Q: What does HSE06 give for NbVCTe2 [P3m1]?
A: The calculated band gap with SOC is 0.00 eV.

Task: estimate the r²SCAN+rVV10 result for glassy Si46N40H14 (density 2.864 g/cm³) (remark: a learned potential made the glass; this method failed its lab check; its conductivities tend to be low).
Answer: κAF(300 K) 1.13 W/m-K and 300 K thermal diffusivity 0.538 mm²/s

Task: estimate the HSE06 result for KNa2VO4 [I-42m] (at 2.5 GPa).
Answer: calculated energy band gap 5.58 eV

Task: estimate the r²SCAN + SOC result for manganese(III) arsenate (MnAsO4) [Cmmm].
Answer: Mn orbital moment for magnetization along [0.01 1 0] -0.021 Bohr magnetons

Task: estimate the r2SCAN result for LaYGa6 [P-6m2].
Answer: lanthanum 5d density of states at the Fermi energy per eV per lanthanum atom 0.40, lanthanum 4f density of states at the Fermi energy per eV per lanthanum atom 0.082, yttrium 4d density of states at the Fermi energy per eV per yttrium atom 0.42, gallium 4s density of states at the Fermi energy per eV per gallium atom 0.032 and gallium 4p density of states at the Fermi energy per eV per gallium atom 0.19

Q: What does r2SCAN give for NaTlInNbTe4 [I222]?
A: The min. optical phonon freq. at Γ (imag. as negative) is 23.56 cm^-1.

Task: estimate the v2-sregTM result for YHfPt4Al2 [P-6m2].
Answer: D(E) averaged from about 0.2 eV below to about 0.2 eV above EF 0.541 states/eV per atom

Q: What does r²SCAN+rVV10 give for BaLaAgSe2S [Cmcm] (absolute temperature 600 K)?
A: The a-axis lattice thermal conductivity of a single 100 nm grain is 1.1 W/m-K, the lattice thermal conductivity κL of an individual 100 nm crystallite along the b axis is 0.54 W/m-K and the c-axis lattice thermal conductivity of a single 100 nm grain is 0.83 W/m-K.

Task: estimate the r²SCAN + SOC result for α-tin(II) selenide [Pnma].
Answer: SOC-induced valence-band spin splitting 0.00 meV, VB spin-splitting coefficient α 0.00 eV Å, SOC-induced conduction-band spin splitting 0.00 meV and spin-splitting strength α in the conduction band 0.00 eV Å

Q: What does r²SCAN with HSE06 band edges give for a vacant oxygen site (VO) in double perovskite Ba2CaTeO6 (growth conditions giving the lowest defect formation energy) (remark: further charges may be stable)?
A: The defect formation energy of the +2 charge state for EF at the valence band edge is -2.88 eV, the defect formation energy of the +1 charge state for EF at the valence band edge is -0.75 eV and the defect formation energy of the 0 charge state for EF at the valence band edge is 1.61 eV.

Q: What does r²SCAN with HSE06 band edges give for Zr vacancy in ZrSi2O6 [C2/c] (in the growth that favours it most) (remark: further charges may be stable)?
A: The defect formation energy of the +1 charge state for EF at the valence band edge is 5.92 eV, the defect formation energy of the 0 charge state for EF at the valence band edge is 7.42 eV, the defect formation energy of the -1 charge state for EF at the valence band edge is 9.76 eV, the defect formation energy of the -2 charge state for EF at the valence band edge is 12.59 eV, the defect formation energy of the -3 charge state for EF at the valence band edge is 16.15 eV and the defect formation energy of the -4 charge state for EF at the valence band edge is 20.22 eV.

Task: estimate the r2SCAN result for Hf3Sc2Zn [P4/mmm].
Answer: formation energy per atom -0.01 eV/atom

Task: estimate the r2SCAN result for MgNb2Ni9 [P4/mmm].
Answer: main component Vzz of the EFG tensor at Mg 0.01 ×10²¹ V/m², main component Vzz of the EFG tensor at Nb 0.99 ×10²¹ V/m², EFG asymmetry parameter η at the Nb site 0.00, Nb quadrupolar coupling magnitude 7.70 MHz and highest NQR transition frequency for Nb 1.28 MHz

Task: estimate the r²SCAN0 result for gillespite I (BaFeSi4O10).
Answer: spin moment at the Fe site 3.50 Bohr magnetons

Task: estimate the r2SCAN result for HfTi3Si4 [Pm].
Answer: modulus of rigidity 104 GPa, Young's modulus 254 GPa, Poisson's ratio 0.23, theoretical density 5.88 g cm⁻³, inverse volume compressibility 155 GPa and universal elastic anisotropy (AU) 0.35

Task: estimate the r2SCAN result for Mg2HgCdS4 [I-42m].
Answer: averaged LO-phonon energy ELO 32 meV

Task: estimate the r²SCAN + SOC result for Ra3CdGe2O8 [P-3m1].
Answer: SOC-induced valence-band spin splitting 0.00 meV, VB spin-splitting coefficient α 0.00 eV Å, SOC-induced conduction-band spin splitting 0.00 meV and spin-splitting strength α in the conduction band 0.00 eV Å

Q: What does r2SCAN give for Cu2Cd2Zn2GeS7 [Imm2]?
A: The formation energy per atom is -0.65 eV/atom.

Q: What does r²SCAN+U shifted to the HSE06 gap give for UNpO4 [R-3m]?
A: The long-wavelength limit of the optical refractive index n∞ is 2.41, the electronic dielectric constant is 5.81, the n at 589 nm is 3.09, the Δn (long-wavelength limit) is 0.099, the refractive-index anisotropy at 589 nm is 0.815 and the direct absorption onset at α = 1 μm⁻¹ is 1.89 eV.

Task: estimate the r²SCAN+rVV10 result for Rb2DyYTe4 [P2/m].
Answer: conduction-band density-of-states effective mass 1.2 mₑ, effective density of states in the conduction band at room temperature 3.4e+19 cm⁻³, energy separation between the two lowest conduction bands 0.01 eV, effective mass (holes) 0.53 mₑ, hole DOS effective mass 1.1 mₑ and effective density of states for holes at room temperature 2.8e+19 cm⁻³

Q: What does PBEsol + SOC give for In2BiTe [R-3m]?
A: The room-temperature resistivity is 30.0 uOhm cm.

Q: What does r2SCAN give for glassy 67.5TiO2–23.2Nb2O5–9.3Ta2O5 (mol%) (remark: a learned potential made the glass)?
A: The static dielectric constant ε0 is 25.072.

Task: estimate the r2SCAN result for SnNbS2 [P63/mmc].
Answer: vib. free energy (50 K) 40 meV atom⁻¹, vib. free energy (100 K) 36 meV atom⁻¹, vib. free energy (200 K) 18 meV atom⁻¹, vib. free energy (298 K) -9 meV atom⁻¹, vib. free energy (600 K) -133 meV atom⁻¹ and vib. free energy (1000 K) -356 meV atom⁻¹

As measured, unstrained InS (Pnnm) has a band gap of 1.9 eV (single crystal, 300 K, optical measurements).
Task: estimate the HSE06 result for indium(II) sulfide (InS) [Pnnm] (+0.5% isotropic strain within the (001) plane).
Answer: calculated energy band gap 2.20 eV

Q: What does r²SCAN+rVV10 give for Sr7SnP6 [Ibam]?
A: The me* is 0.30 mₑ.

Task: estimate the r2SCAN result for Ca5Ag2Bi [I4/mcm].
Answer: total magnetic moment per atom 0.06 μ_B/atom

In experiments on CuBr (sphalerite, F-43m), the density is 5.26 g/cm³ (shock-synthesized, metastable contracted cell).
Task: estimate the r2SCAN result for copper monobromide (CuBr) [P63/mmc].
Answer: theoretical density 5.35 g cm⁻³

Task: estimate the r²SCAN+U result for Mg3Ni3MnO8 [R-3m].
Answer: ab-plane hole mass 4.6 mₑ and hole effective mass along c 1.6 mₑ

Q: What does PET-OMAD-S (machine-learned potential) give for Li2MgGa [Fm-3m] (remark: without LO-TO splitting)?
A: The highest Γ-point phonon frequency is 352 cm^-1.

Q: What does r2SCAN give for SrCu2O3 [Cmmm]?
A: The elastic stiffness C44 is 18.4 GPa, the elastic stiffness C55 is 33.0 GPa and the elastic stiffness C66 is 105 GPa.

Task: estimate the the study of a defect in HSE06 (with r²SCAN+rVV10's lattice and size correction) result for an interstitial hydrogen atom (H_i) in Se4S [C2].
Answer: EC − ED (HSE06) 1.31 eV, HSE06 acceptor ionisation energy of the defect, measured from the top of the valence band 0.89 eV, HSE06 energy separation between the deepest defect level and the nearest band edge 0.87 eV and HSE06 defect formation energy of interstitial hydrogen in the +1 charge state (Fermi level at the VBM, H2 gas reservoir) 0.95 eV

Task: estimate the r²SCAN+U+rVV10 result for VSe2F5 [P-1].
Answer: elastic stiffness C11 233 GPa, elastic stiffness C12 22.9 GPa, elastic stiffness C13 12.9 GPa, elastic stiffness C22 34.0 GPa, elastic stiffness C23 19.5 GPa and elastic stiffness C33 46.5 GPa